Simulation summary

Task: estimate the r²SCAN, at 300 K with vibrations result for KNbS2 (space group P63/mmc).
Answer: equilibrium volume at 300 K (r2SCAN + phonons) 20.40 Å³/atom
Measurements on KNbS2 (P63/mmc) find a volume of 19.65 Å³/atom (diffraction).